Calculations on Ta6CSb (R-3) with MACE-MPA-0 (machine-learned potential) (remark: without LO-TO splitting) yield an ω_max(Γ) of 528 1/cm.

With rVV10, we obtain for Pd2S3 (R-3m) (remark: without LO-TO splitting) an ω_max(Γ) of 283 1/cm.

Calculations on TiSc5As6 (C2/m) with MACE-MPA-0 (machine-learned potential) (remark: without LO-TO splitting) yield an ω_max(Γ) of 265 1/cm.

With DFT-HSE06, we obtain for Zn2Au2CaBa (P-3m1) (remark: without LO-TO splitting) an ω_max(Γ) of 187 1/cm.

With r²SCAN+rVV10, we obtain for cesium antimony bromide (P-3m1) (remark: without LO-TO splitting) an ω_max(Γ) of 210 1/cm. In experiments on it, the highest zone-centre phonon is 210 cm⁻¹ (layered vacancy-ordered perovskite, powder, 300 K, Raman spectroscopy).

With DFT-r2SCAN, we obtain for AlCu2 (C2/m) (constrained to the Ag2Al lattice) (remark: without LO-TO splitting) an ω_max(Γ) of 165 1/cm.

Calculations on AlCo2Ta2Sb (I-42d) with DFT-PBEsol (remark: without LO-TO splitting) yield an ω_max(Γ) of 353 1/cm.

Calculations on TiLa2O5 (Pnma) with DFT-r2SCAN (remark: without LO-TO splitting) yield an ω_max(Γ) of 826 1/cm.

With DFT-PBEsol, we obtain for ZnNaSeH (R-3m) ((11-20) biaxial strain, ε = +1.5%) (remark: without LO-TO splitting) an ω_max(Γ) of 1617 1/cm.

Calculations on In4NP3 (Amm2) with DFT-r2SCAN (remark: without LO-TO splitting) yield an ω_max(Γ) of 450 1/cm.

Calculations on SnU (P4/mmm) with PET-OMat-S (machine-learned potential) (remark: doubtful: it relaxed to a cell whose proportions differ from the given one's by over 8%; without LO-TO splitting) yield an ω_max(Γ) of 154 1/cm.

With r²SCAN+D3(BJ), we obtain for aluminium niobate (Cmmm) (remark: without LO-TO splitting) an ω_max(Γ) of 848 1/cm.